r²SCAN gives Pb2SnF6 (Cm, monoclinic) a ΔE_f of -2.5 eV/atom.
r²SCAN gives La3Ni4B4C3 (I4/mmm, tetragonal) a magnetic moment of 0.0 Bohr magnetons per atom.
r²SCAN predicts that ordered In0.5Al0.5N (I-42d, tetragonal) has a magnetic moment of 0.0 Bohr magnetons per atom.
In the lab, ScOF (P21/c) shows a volume of 11.46 Å³/atom (diffraction). r2SCAN+rVV10 predicts that baddeleyite-type ScOF has a volume of 11 Å3/atom.
GGA-PBEsol gives HfSiC2 (P3m1) (-1.6% uniaxial strain along [1-100]) an average electron effective mass of 0.35 m0.
r2SCAN+rVV10 predicts that TaSe3 (P6_3/mcm, hexagonal) has a ΔE_f of -0.5 eV/atom.
r²SCAN predicts that ZrRh6SiB3 (P-6m2, hexagonal) has a magnetic moment of 0.0 Bohr magnetons per atom.
GGA-PBE predicts that Gd2Be2O4Te (C222, orthorhombic) has a ΔE_f of -2.6 eV/atom.
r2SCAN+rVV10, at 0 K, by one route predicts that β-PbO (Pbcm, orthorhombic) has a P_sp of 0.0 μC cm⁻².
As measured, LuIr2 (Fd-3m) has a volume of 17.18 Å³/atom (diffraction). GGA-PBE gives cubic Laves phase LuIr2 a volume of 18 Å3/atom.
HSE predicts that Li2VOF5 (Imm2) has a theoretical minimum direct band gap of 5.12 eV.
GGA-PBEsol gives layered LiRhO2 (R-3m) (+0.8% uniaxial strain along [11-20]) an incompressibility of 129 GPa.